Measured properties

By experiment, one obtains for Sr2RuO4 (I4/mmm, 14 atoms per cell, 100 K, synchrotron powder XRD) a cell volume of 190 Å³.
Measurements on K2Pt4S6 (rhombohedral R-3m, hexagonal axes, R-3m, hexagonal axes, 36 atoms per cell, single crystal, X-ray diffraction) yield a cell volume of 814 Å³.
By experiment, one obtains for H4CN2O (P-421m, 16 atoms per cell, 100 K, diffraction) a cell volume of 146 Å³.
Measurements on CaRuO3 (Pnma, 20 atoms per cell, powder, X-ray diffraction) yield a cell volume of 227 Å³.
Measurements on BaAg2GeS4 (I-42m, 16 atoms per cell, diffraction) yield a cell volume of 374 Å³.
Measurements on Na3ClO (Pm-3m, Z = 1) yield a cell volume of 91 Å³.
By experiment, one obtains for CuGeO3 (orthorhombic uniform (undistorted) phase, Pmma, 10 atoms per cell, 300 K, Pbmm setting, diffraction) a cell volume of 120 Å³.
By experiment, one obtains for LaSr2Mn2O7 (alloy, I4/mmm, Z = 2, 295 K, diffraction) a cell volume of 300 Å³.
By experiment, one obtains for Cr2N (hexagonal, P-31m, Z = 3) a cell volume of 89 Å³.
Measurements on GaP (F-43m, 8 atoms per cell, 300 K) yield a cell volume of 161 Å³.
Measurements on TiBr4 (Pa-3, Z = 8, diffraction) yield a cell volume of 1430 Å³.
Measurements on CeSb (NaCl structure, Fm-3m, 8 atoms per cell, X-ray powder diffraction) yield a cell volume of 265 Å³.
Measurements on H5C3N (Pnma, 36 atoms per cell, 100 K, diffraction) yield a cell volume of 361 Å³.
By experiment, one obtains for Ag2BiO3 (Pnn2, Z = 4, diffraction) a cell volume of 362 Å³.
By experiment, one obtains for UH2CO3F3 (C2/c, Z = 8, 293 K, diffraction) a cell volume of 898 Å³.
Measurements on SiC (P63mc, 12 atoms per cell, diffraction) yield a cell volume of 124 Å³.
By experiment, one obtains for K2Hg6S7 (P-421m, Z = 2) a cell volume of 778 Å³.
By experiment, one obtains for BiFeO3 (rhombohedral distorted perovskite, R3c, hexagonal axes, Z = 6, 300 K, hexagonal setting, X-ray powder diffraction refinement) a cell volume of 374 Å³.
Measurements on Cu2Sb (γ (C38), P4/nmm, Z = 2) yield a cell volume of 96 Å³.
By experiment, one obtains for Mo (Im-3m, 2 atoms per cell, diffraction) a cell volume of 31 Å³.
Measurements on MgO (rock salt, Fm-3m, Z = 4, powder, 298 K, X-ray diffraction) yield a cell volume of 75 Å³.
Measurements on Ti8S3 (C2/m, 88 atoms per cell, diffraction) yield a cell volume of 1360 Å³.
By experiment, one obtains for Ca3La3B5O15 (P63mc, 52 atoms per cell, diffraction) a cell volume of 614 Å³.
Measurements on HgIn2Te4 (defect chalcopyrite, I-4, Z = 2, 298 K, structure assignment marked uncertain) yield a cell volume of 473 Å³.